crystal, space group, system, functional, remark, result, measured
CaTl, #221, on the lattice of CaHg, optB88-vdW, -, calculated energy gap 0.00 eV, -
Cs2AuSbCl6, Fm-3m, -, r²SCAN, -, E_form -1.37 eV atom⁻¹, -
TaVSi, #156, -, PBEsol, -, minimum optical phonon frequency ω_min at the Γ point (imaginary modes negative) 143.5 cm-1, -
IrPd₃, #221, -, LDA (VWN), doubtful: it includes the strain energy of another functional's geometry, enthalpy of mixing ΔH_mix with respect to pure Fm-3m palladium and Fm-3m iridium 124.2 meV atom⁻¹, -
BaZnS2, I-42d, -, r²SCAN, -, ρ_calc 4.45 g/cm3; energy above the lowest-energy combination of other phases 105 meV atom⁻¹; cohesive energy E_c 3.97 eV atom⁻¹, -
RuCu₉Al₂, #164, at 5 GPa, PBEsol, -, calculated energy gap 0.00 eV, -
B2AlPSb2, I-4m2, -, PBEsol, -, minimum optical phonon frequency ω_min at the Γ point (imaginary modes negative) 38.09 cm-1, -
BiIrSe, #14, -, r²SCAN, -, ρ_calc 12.21 g/cm3; energy above the lowest-energy combination of other phases 297 meV atom⁻¹; cohesive energy E_c 4.00 eV atom⁻¹; density of states at the Fermi level 0.58 per eV per atom, "BiIrSe (pyrite type, P213): density 12.82 g/cm³ (298 K, ordered, X-ray density)"
RaAgO₂Br, #63, -, r2SCAN+rVV10, -, net magnetic moment μ 0.00 Bohr magnetons per atom, -
CsTlO₂, #166, -, "r2SCAN, of the electrons alone, at long wavelengths", -, refraction index 1.645; birefringence Δn 0.261, -
NaSn2BS6, I-42d, -, r²SCAN, -, ρ_calc 3.17 g/cm3; cohesive energy E_c 3.72 eV atom⁻¹, -
K₂Nb₃Tc₃Te₆, #174, -, r2SCAN+rVV10, -, ρ_calc 6.31 g/cm3; energy above the lowest-energy combination of other phases -40 meV atom⁻¹; cohesive energy E_c 4.75 eV atom⁻¹, -
TiAsCl, #156, +1% biaxial strain in the (0001) plane, PBE+D3(BJ), -, calculated minimum direct energy gap 0.916 eV, -
CaFeO₃ (calcium ferrate(IV)), #167, -, r2SCAN+U, -, ρ_calc 4.46 g/cm3; energy above the lowest-energy combination of other phases 9 meV atom⁻¹; density of states at the Fermi level 0.11 per eV per atom, -
chalcopyrite cadmium tin phosphide, -, -, HSE06+D3, -, E_form -0.13 eV atom⁻¹, formation enthalpy -89.8 kJ/mol
Ni₃N (nickel nitride), #182, -, LDA, -, density of states N(E) averaged over approximately E_F ± 0.2 eV 0.563 states/eV per atom, -
Li4TiS4, I-4, -, r²SCAN, -, ρ_calc 1.80 g/cm3; cohesive energy E_c 4.02 eV atom⁻¹, -
CsHgScTe₃, #63, -, r²SCAN, -, volume per atom 36.1 Å³ per atom, -
HfNbSi, #156, -, r²SCAN, -, E_form -0.17 eV atom⁻¹, -
zinc-blende mercuric selenide, #216, -, PBEsol, -, ρ_calc 7.998 g/cm3; mean nearest-neighbour distance 2.661 Å; a 6.146 Å; average distance from the Se site to its 4 nearest neighbors 2.661 Å, "density 8.26 g/cm³ (298 K), a = 6.084 Å (cubic)"
rutile stannic oxide, -, -, HSE06, -, calculated energy gap 2.84 eV, band gap 3.5 eV (approximate)
LiTbMnN₂, #156, -, r²SCAN, 4f moments left out, net magnetic moment μ 0.00 Bohr magnetons per atom, -
hexagonal lanthanum oxysulfide, -, at 16 GPa, rSCAN, -, volume per atom 17.6 Å³ per atom, La2O2S (P-3m1) at ambient pressure: volume 19.70 Å³/atom (diffraction)
U₂Si, #191, -, r²SCAN, -, bulk modulus B_0 153 GPa, -
BaMgH₂F₂, #36, -, r2SCAN+rVV10, -, modulus of elasticity in shear 31.1 GPa; Young's modulus 76.7 GPa, -
MoN (molybdenum mononitride), #194, -, PBE, -, density of states N(E) averaged over approximately E_F ± 0.4 eV 0.403 states/eV per atom, -
InP (indium(III) phosphide), -, -1.2% uniaxial strain along [110], PBEsol, -, Voigt-Reuss-Hill Poisson ratio ν_VRH 0.297; longitudinal acoustic velocity (polycrystalline average) 4.821 km/s; v_t (polycrystal) 2.591 km/s; Θ_D (elastic) 293.8 K, "unstrained InP (F-43m): Poisson's ratio 0.36, longitudinal speed of sound 4.99 km/s, Debye temperature 425 K (quoted as acoustic-phonon Debye temperature, approximate); unstrained InP (zincblende, F-43m): transverse speed of sound 3.1 km/s (300 K)"
CsI₃ (cesium triiodide), #62, -, r²SCAN, -, calculated energy gap 2.11 eV, band gap 1.79 eV (single crystal)
InAl₃N₄, #156, -, PBEsol, -, volume per atom 11.6 Å³ per atom, -
B2 ScRu, Pm-3m, -, PBEsol, -, density of states N(E) averaged over approximately E_F ± 0.2 eV 0.909 states/eV per atom; mean magnitude of the group velocity on the Fermi surface 5.298 10⁵ m/s; isotropic shear modulus μ (Hill approximation) 56.98 GPa; Hill Young's modulus E_H 152.5 GPa; C11 255.8 GPa; C12 107.3 GPa, Young's modulus 155 GPa (B2)
ZnSe (zinc(II) selenide), -, -2% uniaxial strain along [111], HSE06@PBE, -, calculated energy gap 2.32 eV, "unstrained ZnSe (zincblende, F-43m): band gap 2.7 eV (298 K)"
wurtzite ZnO, P63mc, at 4 GPa, PBE+D3(BJ), -, calculated minimum direct energy gap 0.844 eV, ZnO (P63mc) at ambient pressure: band gap 3.37 eV (300 K)